Computed values

r²SCAN gives Sc2RuAu [P4/mmm, No. 123] a shear modulus of 49.3 GPa, a Young's modulus of 131 GPa, a Poisson ratio of 0.33, a density of 9.06 g/cm³, a hydrostatic bulk modulus of 131 GPa and a universal anisotropy index of 0.33.

When TiN (Fm-3m) is measured, the shear modulus is 192 GPa (cubic) and the Young's modulus is 340 GPa. r²SCAN predicts that rock-salt TiN [Fm-3m, No. 225] has a shear modulus of 202 GPa and a Young's modulus of 495 GPa.

In experiments on UB2 (P6/mmm), the shear modulus is 130 GPa and the Young's modulus is 316.3 GPa (polycrystal, resonant ultrasound). r²SCAN gives AlB2-type UB2 a shear modulus of 214 GPa and a Young's modulus of 476 GPa.

r²SCAN gives ordered Ba0.5Sr0.5Si2 [Pnma, No. 62] a shear modulus of 16.5 GPa, a Young's modulus of 42.1 GPa, a Poisson ratio of 0.28, a density of 3.31 g/cm³, a hydrostatic bulk modulus of 28.8 GPa and a universal anisotropy index of 2.8.

r²SCAN+U gives LuCuO3 [Pnma] a shear modulus of 70 GPa and a Young's modulus of 183 GPa.

r²SCAN+U predicts that Na3Fe(SO4)3 [R-3, No. 148] has a shear modulus of 19.6 GPa, a Young's modulus of 51.4 GPa, a Poisson ratio of 0.31, a density of 2.91 g/cm³, a hydrostatic bulk modulus of 44.8 GPa and a universal anisotropy index of 1.0.

r²SCAN+rVV10 predicts that MgSnAsP [I212121] has a shear modulus of 27 GPa and a Young's modulus of 70 GPa.

r²SCAN predicts that MgReO3 [R3c, No. 161] has a shear modulus of 92 GPa and a Young's modulus of 241 GPa.

r²SCAN gives Sc3Mg2Ni3 [P6_3/mcm, No. 193] a shear modulus of 28.7 GPa, a Young's modulus of 77.3 GPa, a Poisson ratio of 0.35, a density of 4.33 g/cm³, a hydrostatic bulk modulus of 83.8 GPa and a universal anisotropy index of 0.11.

r²SCAN+rVV10 gives MnFePo2 [Pccm] a shear modulus of 13 GPa and a Young's modulus of 33 GPa.

r²SCAN gives Ti3Cu3C [Fd-3m, No. 227] a shear modulus of 83.4 GPa, a Young's modulus of 215 GPa, a Poisson ratio of 0.29, a density of 6.48 g/cm³, a hydrostatic bulk modulus of 172 GPa and a universal anisotropy index of 0.03.

r²SCAN+rVV10 predicts that Ba2MgPt [R3m, No. 160] has a shear modulus of 5.1 GPa, a Young's modulus of 14.0 GPa, a Poisson ratio of 0.37, a density of 5.25 g/cm³, a hydrostatic bulk modulus of 16.8 GPa and a universal anisotropy index of 2.4.